## Ca2GeAsCl5 (P3m1)
r2SCAN+rVV10 results
mass per unit volume: 2.76 g/cm³
energy above the lowest-energy combination of other phases: 53 meV/atom
cohesive energy of the solid: 4.00 eV per atom

## RbCuCoF6 (Cc)
DFT (r2SCAN) results
net magnetic moment μ: 0.00 μB/atom

## Pd2TeSe3 (P21), sheet, number of layers: 2
DFT (r2SCAN) results
remark: doubtful: it includes the strain energy of another functional's geometry
cleaving energy: -0.05 J/m2

## Pb2Mn7O9 (Imm2), transition: Curie
r2SCAN+U fit to orders, Monte Carlo results
TC (energy-mapping method): 193 K

## LiNiAlGe (F-43m)
DFT (r2SCAN) results
net magnetic moment μ: 0.00 μB/atom

## AlCu (Pmma)
DFT-PBEsol results
ρ(300 K): 6.5 uOhm cm
experiment: AlCu (body-centered orthorhombic): resistivity 11.4 μΩ cm

## Ni2BH (I4/mcm)
DFT (r2SCAN) results
energy above the lowest-energy combination of other phases: 114 meV/atom
D(EF): 0.19 per eV per atom

## B2 rhodium aluminide (Pm-3m)
DFT-PBEsol results
isotropically averaged Drude plasma energy: 4.925 eV
directionally averaged resistivity–mean free path product: 16.96 10⁻¹⁶ Ω m²

## Ti4Ru3Cu2 (I4/mmm)
DFT-PBE results
mass per unit volume: 8.06 g/cm³
energy above the lowest-energy combination of other phases: 4 meV/atom
cohesive energy of the solid: 5.92 eV per atom
D(EF): 0.48 per eV per atom

## CaHgO2 (R-3m)
DFT-PBEsol results
lowest optical phonon frequency at Γ (imaginary shown as negative): 115.0 cm-1
mean electronic dielectric constant ε∞: 4.277
κl,avg (300 K): 15.45 W/mK
300 K lattice thermal conductivity (LTC) transverse to the c axis: 13.19 W/mK
c-axis phonon thermal conductivity κph at T = 300 K: 19.97 W/mK
isotopically pure lattice thermal conductivity κ_pure at 300 K, averaged over x, y and z: 15.72 W/mK

## zinc monoselenide (Cmc21)
DFT-PBE results
V/N: 23.5 Å3/atom
experiment: ZnSe (F-43m): volume 22.76 Å³/atom (diffraction)

## Sc3PtAu2 (P-3m1)
DFT (LDA) results
theoretical bandgap: 0.00 eV

## low quartz (silicon(IV) oxide), (0001) biaxial strain, ε = +1%
WC results
V/N: 12.5 Å3/atom
experiment: unstrained SiO2 (P3221): volume 12.55 Å³/atom (diffraction)

## cesium metatantalate (R3m)
hybrid DFT (HSE06) results
theoretical direct gap Eg^dir: 5.04 eV

## Ge2SeS (Pmc21), sheet, 1-layer slab
rev-vdW-DF2 results
cleaving energy: 0.49 J/m2

## CoCuAl2 (Fm-3m)
DFT (r2SCAN) results
remark: without LO-TO splitting
highest phonon wavenumber at q = 0 (without LO–TO splitting): 337 cm-1

## MgZnO2 (P3m1), -0.75% biaxial strain in the (0001) plane
RPBE results
theoretical smallest valence-to-conduction band gap at the same k-point: 1.914 eV
experiment: MgZnO2 (alloy, P63mc): band gap 4.5 eV (film)

## MnC2O6 (P21/c), sheet, 1-layer slab
PBE+D3(BJ) results
cleaving energy: 0.10 J/m2

## CaCoN (P4/nmm)
DFT (r2SCAN) results
largest atomic magnetic moment: 2.18 μB
saturation magnetisation μ_0M_s: 0.00 T
magnitude of the spin polarisation of the Fermi-level density of states: 0.0 %
energy by which FM order is favored over the best competing order: -7 meV per magnetic atom

## BaSnS2 (P21/c)
r2SCAN+rVV10 results
E_form: -1.45 eV per atom

## LuScPt2 (Fm-3m)
DFT-PBE results
mass per unit volume: 13.23 g/cm³
energy above the lowest-energy combination of other phases: 34 meV/atom
cohesive energy of the solid: 6.05 eV per atom
D(EF): 0.55 per eV per atom

## Na2Li2Cu2Se3 (I4mm)
hybrid DFT (HSE06) results
theoretical bandgap: 1.90 eV

## Rb3BN2 (C2/c), gap: HSE06
the Bethe-Salpeter equation (on r2SCAN's bands) results
Eb^BSE (lowest singlet exciton): 0.529 eV
energy of the lowest singlet exciton relative to the lowest triplet: 92.6 meV

## lithium zinc phosphide (F-43m), uniaxially strained by -0.5% along [001]
DFT-PBEsol results
V/N: 15.3 Å3/atom
experiment: unstrained LiZnP (F-43m): volume 16.08 Å³/atom (diffraction)